Calculated properties

CuPO3F (space group P-1), (010) surface, ending in half a plane of O over CuO, F, P, O, half a plane of O and F, from the bulk band edges / HSE06 hybrid DFT / E_vac − E_VBM 8.46 eV
ZnGa7Al4 (space group P-1) / r2SCAN meta-GGA / interband imaginary permittivity ε″ at 0.5 eV 227 / interband imaginary permittivity ε″ at 0.75 eV 111 / interband imaginary permittivity ε″ at 1 eV 73 / interband imaginary permittivity ε″ at 1.25 eV 54 / interband imaginary permittivity ε″ at 1.5 eV 41 / interband imaginary permittivity ε″ at 2 eV 16
ordered Hf0.5Ti0.5O2 (space group P2_12_12, #18), (101)-oriented surface / r2SCAN meta-GGA / surface energy γ 1.24 J/m²
Ca2ZnIn (space group P4/mmm, #123) / r2SCAN meta-GGA / interband imaginary permittivity ε″ at 3 eV 7.2 / interband imaginary permittivity ε″ at 5 eV 4.2
CaLaMnNbO6 (space group Pc) / r²SCAN+U and HSE06 / low-frequency dielectric constant 32.6
Sr2ScSbO6 (space group P21/c), at 600 K / r2SCAN meta-GGA / a-axis phonon thermal conductivity κph 2.0 W/mK / κ_lat (b axis) 2.1 W/mK / lattice thermal conductivity along the c axis 1.9 W/mK
W2Mn5AlB2 (space group P4/mbm) / r2SCAN meta-GGA / computed E_gap with SO coupling 0.00 eV
Mg2CdS3 (space group Fdd2, #43) / a hybrid's calculation of manganese's light (HSE06 ΔSCF on r²SCAN+U's structure, scaled to measurement) / Eem(Mn²⁺) 2.214 eV